Crystal  Symmetry  System  Theory  Remark  Result
BaOs₂O₈  C2/m  -  r2SCAN+rVV10  -  average Bader volume per Ba atom 23.6 Å^3; average Bader volume per Os atom 12.6 Å^3; average Bader volume per O atom 15.2 Å^3
half-Heusler TiCoSb  F-43m  Te on Sb's site, in the growth that favours it most  r2SCAN with HSE06 band edges  further charges may be stable  defect formation energy at the valence band maximum (q = +1) -1.02 eV; defect formation energy at the valence band maximum (q = 0) 0.36 eV
LaHg₂Cd  Fm3̄m  -  r2SCAN  -  ωp 5.99 eV; r.m.s. Fermi speed 9.51 ×10⁵ m/s; bulk resistivity × electron mean free path 13.4 ×10⁻¹⁶ Ω m²
Fe₃Al₃Sn₂  P1̄  -  r2SCAN  -  formation enthalpy 0.06 eV atom⁻¹
wolframite-type NiMoO₄  P2/c  -  r2SCAN+U  -  volumetric mass density 5.69 g/cm³
Cs4CdBi2  R-3m  -  r2SCAN+rVV10  -  distance to the convex hull 0.0 meV per atom; cohesive energy per atom 1.87 eV atom⁻¹; volumetric mass density 4.47 g/cm³; ΔEf with SOC -0.510 eV atom⁻¹
Ca₃Ga₃Ge₃O₁₄  P321  (101̄0) face, O termination above Ca  r2SCAN  -  isotropic surface stress f (tensile positive) -1.0 N/m
Ru₃Ir₄  I4/mmm  -  PBEsol+DMFT  -  maximum long-time d-shell magnetic moment in the paramagnetic phase 0.137 Bohr magnetons; largest instantaneous d-shell magnetic moment 1.593 Bohr magnetons; QP mass enhancement 1.096
ordered Sc₀.₅In₀.₅N  Pna2₁  -  a thermal average over PBEsol's bands (fitted to HSE06's)  -  HSE06 conductivity effective mass of electrons 0.468 mₑ
SrCoGa₆  P4/mmm  -  r2SCAN  -  first-neighbor distance r(Co–Ga) 2.47 Å; smallest gallium–gallium separation d_min 2.48 Å; first-neighbor distance r(Sr–Ga) 3.23 Å
Sc₃ZrIn₄  Pmma  -  r2SCAN  -  electron occupation of the 3d subshell per scandium atom 1.9; barycentre of the filled part of the Sc 3d band referenced to the Fermi energy -1.46 eV; electron occupation of the 4d subshell per zirconium atom 3.2; barycentre of the filled part of the Zr 4d band referenced to the Fermi energy -1.70 eV; electron occupation of the 5s subshell per indium atom 1.1; barycentre of the filled part of the In 5s band referenced to the Fermi energy -6.04 eV
AgMg₂GaTe₄  I4̄2m  V_Te defect  r2SCAN+rVV10 with HSE06 band edges  -  trap level Et − Ev (2+/0) 0.70 eV; trap depth Ec − Et (2+/0) 1.48 eV
BaCa₂MoN₄  Pbca  -  r2SCAN + spin-orbit coupling  -  r2SCAN gap with SOC 2.73 eV
C16H14F2O3S  P1  -  r2SCAN+rVV10  -  average Bader volume per C atom 9.9 Å^3; average Bader volume per H atom 6.3 Å^3; average Bader volume per O atom 15.3 Å^3; average Bader volume per S atom 14.2 Å^3; average Bader volume per F atom 15.4 Å^3
Ti₅VC₃  Cmmm  -  r2SCAN  -  magnetic moment 0.00 μ_B/atom
LiCuAl  P3m1  pH: 7  a Pourbaix diagram (r2SCAN, with tabulated energies of ions and oxides)  -  thermodynamic driving force for aqueous decomposition at pH 7 and a potential of 1.23 V 4.36 eV atom⁻¹; atomic fraction lost to dissolution or gas evolution at pH 7 and 1.23 V (excluding O and H) 33 %; PBR based on oxygen-containing solid products (pH 7, 1.23 V) 1.7